Computed values

| Crystal | Space group | Method | Remark | Formation energy [eV/atom] | expt. |
|---|---|---|---|---|---|
| BaV2O6 | C2/m | r2SCAN+rVV10 | - | -2.82 | BaV2O6 (C222): formation enthalpy = -2282 kJ/mol, or -2.6279 eV/atom (298 K) |
| Mg₅SiSb₂ | No. 166 | r2SCAN+rVV10 | - | -0.38 | - |
| Pb₃Zr₅ | No. 193 | r²SCAN | - | -0.38 | formation enthalpy = -0.5244 eV/atom (high-temperature direct synthesis calorimetry) |
| PtGaGe | F-43m | r²SCAN | - | -0.49 | - |
| K2PdCl4 | P4/mmm | PET-MAD-S 1.6 (machine-learned potential) | - | -1.64 | formation enthalpy = -259 kcal/mol |
| Ba2Be(PO4)2 | Pc | r²SCAN | - | -2.98 | - |
| Be₄ZnS₅ | No. 5 | HSE06 | - | -1.13 | - |
| β-LaS₂ | - | r²SCAN | - | -2.15 | LaS2 (phase not stated): formation enthalpy = -148.3 kcal/mol (298 K) |
| TiTa2Ru3 | P4/mmm | LDA | doubtful: it includes the strain energy of another functional's geometry | -0.42 | - |
| Al₆PtMo | No. 129 | r²SCAN | - | -0.36 | - |
| SnCs₂As₂ | No. 72 | HSEsol | - | -0.52 | - |
| ReZn | R-3m | r²SCAN | - | 0.01 | - |